{"compound": "LaIrRh", "space_group": "Imma", "method": "r²SCAN", "formation enthalpy [eV/atom]": -0.76}
{"compound": "Co3Pt2Si5", "space_group": "P4/mmm", "method": "HSE", "formation enthalpy [eV/atom]": -0.16}
{"compound": "monoclinic Cu2GeS3", "space_group": "Cc", "method": "HSE06+D3", "formation enthalpy [eV/atom]": -0.42, "experimental value": "formation enthalpy -0.3691 eV/atom (298 K, EMF with Cu4RbCl3I2 solid electrolyte)"}
{"compound": "SeO₂ (selenium dioxide)", "space_group": "P2₁", "method": "r2SCAN+rVV10", "formation enthalpy [eV/atom]": -0.70, "experimental value": "SeO2 (P42/mbc): formation enthalpy -236.1 kJ/mol (298 K)"}
{"compound": "Nb2CoIr3", "space_group": "R-3m", "method": "HSE", "remark": "doubtful: the cell isn't fully relaxed", "formation enthalpy [eV/atom]": -0.34}
{"compound": "InNi₂Fe₂", "space_group": "R-3m", "method": "GGA-PBEsol", "formation enthalpy [eV/atom]": 0.07}
{"compound": "Cs2MgSn3Se8", "space_group": "P212121", "method": "MS2", "formation enthalpy [eV/atom]": -0.81}
{"compound": "Th₄La₃N₇", "space_group": "R3", "method": "r²SCAN", "formation enthalpy [eV/atom]": -1.69}
{"compound": "CuI", "space_group": "P4/nmm", "method": "r2SCAN+rVV10", "formation enthalpy [eV/atom]": -0.17, "experimental value": "CuI (marshite, F-43m): formation enthalpy -67.8 kJ/mol, or -0.351 eV/atom (298 K)"}
{"compound": "CoZnSi₂O₆", "space_group": "C2/c", "method": "HSE", "formation enthalpy [eV/atom]": -2.36}
{"compound": "Pd₃AgNb₆", "space_group": "Amm2", "method": "optB88-vdW", "formation enthalpy [eV/atom]": -0.17}
{"compound": "WNb₂O₈", "space_group": "Cm", "method": "r²SCAN", "formation enthalpy [eV/atom]": -2.67}
{"compound": "Cu3SbSe3", "space_group": "Pnma", "method": "LAK", "formation enthalpy [eV/atom]": -0.20, "experimental value": "formation enthalpy -164 kJ/mol, or -0.243 eV per atom (at 298 K, by electromotive force measurements)"}
{"compound": "CaBi6O4(AsO4)4", "space_group": "P-1", "method": "r²SCAN", "formation enthalpy [eV/atom]": -1.58}
{"compound": "BiNO2F6", "space_group": "Cmmm", "method": "r2SCAN+D3(BJ)", "formation enthalpy [eV/atom]": -1.46}
{"compound": "InCuY₂", "space_group": "P4/mmm", "method": "r²SCAN", "formation enthalpy [eV/atom]": -0.42}